- Hg6Tl (P4/mmm), (001) surface: r2SCAN work function 4.20 eV
- C₂₆H₃₄Ag₂N₁₀O₆ (P1̄): r²SCAN+rVV10 bulk over shear modulus 2.38, longitudinal sound speed 3.83 km/s, transverse sound speed 1.99 km/s, mean sound speed 2.23 km/s, Debye temperature 320 K, minimum lattice thermal conductivity 1.0 W/(m K)
- Cs3KPd2H4 (Amm2): PET-MAD-S 1.6+D3(BJ) (machine-learned potential) shear modulus (Hill average) 7.06 GPa, Young's modulus (Hill average) 18.52 GPa, Poisson's ratio (Hill average) 0.312, longitudinal speed of sound in a polycrystal 2.403 km/s, transverse speed of sound in a polycrystal 1.257 km/s, elastic Debye temperature 144.5 K
- BaCaPt8B2 (P6/mmm): r2SCAN (remark: metallic, and in good metals electrons carry most of the heat) bulk over shear modulus 3.38, longitudinal sound speed 4.04 km/s, transverse sound speed 1.86 km/s, mean sound speed 2.10 km/s, Debye temperature 244 K, minimum lattice thermal conductivity 0.66 W/(m K)
- CaMgAgGa (F4̄3m), substitutional Cd impurity at the Ag site, 1 in 8: HSE06 substitution energy -0.08 eV
- FePd₃ (I4/mmm), substitutional Mo impurity at the Fe site, 1 in 8: MACE-MPA-0 (machine-learned potential) substitution energy 0.19 eV
- LiNbO3-type ZnTiO₃ (R3c), Ti vacancy, in the growth that favours it most: r²SCAN with HSE06 band edges formation energy with Fermi level in mid gap 2.86 eV
- LaSb₃Se₆ (P2₁/m): r²SCAN+rVV10 mean electron mass 0.38 m_e
- Mg14MnGa (Amm2): r2SCAN net moment 0.25 μB/atom
- Sr₂AuNi₂ (Immm): LAK density of states within about 0.2 eV of the Fermi level 0.508 states/eV per atom
- Bi₄O₄Se₃ (Amm2): HSE06 + SOC undoped conductivity over relaxation time (a, 600 K) 0.0055 ×10¹⁸ per Ω m s, undoped conductivity over relaxation time (a, 900 K) 0.090 ×10¹⁸ per Ω m s, undoped conductivity over relaxation time (b, 600 K) 0.012 ×10¹⁸ per Ω m s, undoped conductivity over relaxation time (b, 900 K) 0.21 ×10¹⁸ per Ω m s, undoped conductivity over relaxation time (c, 600 K) 0.0026 ×10¹⁸ per Ω m s, undoped conductivity over relaxation time (c, 900 K) 0.037 ×10¹⁸ per Ω m s
- Ca₃MnN₃ (Cmcm): MS1 (remark: not the ground state) largest spin moment on one atom 1.696 μB
- CsNaHgS₂ (Cmme): r²SCAN+rVV10 calculated band gap 2.81 eV
- CaLaIr (Pnma): r2SCAN nearest neighbours (La–Ir) 2.80 Å, nearest neighbours (Ca–Ir) 3.18 Å
- MgCd₂Se₂S (Cmc2₁), Cd vacancy: r²SCAN+rVV10 with HSE06 band edges unpaired electrons (charge +2) 0.00, unpaired electrons (charge -1) 1, unpaired electrons (charge -2) 0.00
- NbWB₂ (Amm2): r2SCAN absorption of a small sphere in water (400 to 700 nm) 15 μm²/μm³, absorption of a small sphere in water (700 to 1350 nm) 4.8 μm²/μm³
- AlB2 (R-3m): r2SCAN density 2.98 g/cm³, energy above competing phases 125 meV/atom, cohesive energy 5.26 eV/atom, states at Fermi level 0.20 per eV per atom; vs experiment: AlB2 (P6/mmm): density = 3.19 g/cm³ (298 K)
- ScHf₂Ni₄Si₄ (Immm): r2SCAN field gradient Vzz (Sc) 0.64 ×10²¹ V/m², field gradient's asymmetry (Sc) 0.96, quadrupole coupling size (Sc) 3.41 MHz, highest NQR line (Sc) 0.658 MHz, field gradient Vzz (Hf) -11.1 ×10²¹ V/m², field gradient's asymmetry (Hf) 0.80
- Pt₂IrO₆ (Pnnm): r2SCAN (remark: the magnetic order is undecided) net moment 0.11 μB/atom
- Cs₃K₂AuSb₂ (R3̄m): r²SCAN+D4 lowest optical phonon at the zone centre (negative if imaginary) 35.94 cm⁻¹, mean electronic relative permittivity 6.259, long-wavelength refractive index (mean over directions) 2.502
- ordered MoTe₀.₅Se₁.₅ (P3m1): r²SCAN+rVV10 shear modulus 34 GPa, Young's modulus 82 GPa
- Ba₄SbTe₂I (P2/m): r²SCAN+rVV10 mean electron mass 0.39 m_e
- ordered Mg₀.₂₅Cd₀.₅Hg₀.₂₅S (Pm), substitutional Ag impurity at the Mg site, 1 in 4: HSE06 calculated widest gap near the Fermi level 1.788 eV, calculated gap between filled and empty levels 0.000 eV
- Ti₂PdAl (Cmmm): r2SCAN reflectance (450 nm) 50 %, reflectance (550 nm) 53 %, reflectance (633 nm) 55 %, reflectance (650 nm) 56 %
- GdMnO3 (Pnma): r²SCAN+U longitudinal speed of sound 5.98 km/s, transverse speed of sound 3.19 km/s, Debye temperature 465 K; vs experiment: Debye temperature = 474 K (orthorhombic, 300 K)
- cubic Cu₃N(110), CuN termination above 2 Cu, from the bulk band edges: r2SCAN surface ionization energy 5.60 eV
- Hg₂SiS₄ (I4̄2m): r²SCAN+rVV10 hole mass (in the ab plane) 1.3 m_e, hole mass (along c) 0.53 m_e
- Ca₅(BO₃)₃F (Cm): HSE06+D3 volume 12.3 Å³/atom; vs experiment: volume = 12.59 Å³/atom (diffraction)
- Pb₂FeTaO₆ (R3): r²SCAN+U largest atomic moment 3.98 μB, magnetisation 0.00 T, lead of parallel spins over the best other order -19 meV per magnetic atom; vs experiment: Pb2FeTaO6 (alloy, R3m): ordered moment = 3.08 μB (for Fe, 10 K, neutron powder diffraction)
- ordered Ta₅Te₀.₅Se₁.₅ (P4mm): r²SCAN+rVV10 colour CIELAB (L*) 76, colour CIELAB (a*) 0.00, colour CIELAB (b*) 8, colour CIELAB (C*) 8
- Mg₂OSe (Pmmn), valence-band holes: HSE06 + SOC Seebeck coefficient at 600 K (doping 1e+18 per cm³) 670 μV/K, Seebeck coefficient at 600 K (doping 1e+19 per cm³) 472 μV/K, Seebeck coefficient at 600 K (doping 1e+20 per cm³) 274 μV/K, Seebeck coefficient at 600 K (doping 1e+21 per cm³) 78 μV/K
- Al in place of Ge or Si at the interface of Ge on Si(111), 1.95×10¹⁴ per cm²: r2SCAN segregation energy (from the interior of Si) -0.60 eV, segregation energy (from the interior of Ge) 0.07 eV, partition energy (inside Ge less inside Si) -0.68 eV